Computed values

hexagonal beta-CuCNS, substitutional Be on the Cu site, 1 in every 8 substituted / DFT-r2SCAN (remark: doubtful: the moment doesn't fit the electron count, so bands are partly filled on this k-mesh) / calculated width of the largest electronic gap close to EF: 1.823 eV / calculated occupied-unoccupied gap: 0.000 eV [measured: undoped CuCNS (P63mc): band gap 3.6 eV]
PdLi2C2 (P-3m1) / DFT-HSE06 / static relative permittivity: 14.6
AlAuMg2Se4 (I-42m) / r²SCAN+rVV10 / in-plane (ab) electron effective mass: 0.18 m₀ / electron effective mass along the c axis: 0.20 m₀
BaCrWO6 (C2) / r²SCAN+U shifted to the HSE06 gap / calculated blueshift of the absorption onset from the bandgap: 0.03 eV / direct absorption onset at α = 10 μm⁻¹: 2.76 eV / direct absorption coefficient at 589 nm: 0.00 per μm / ideal PCE at 0.5 μm absorber thickness (direct transitions only): 7.3 %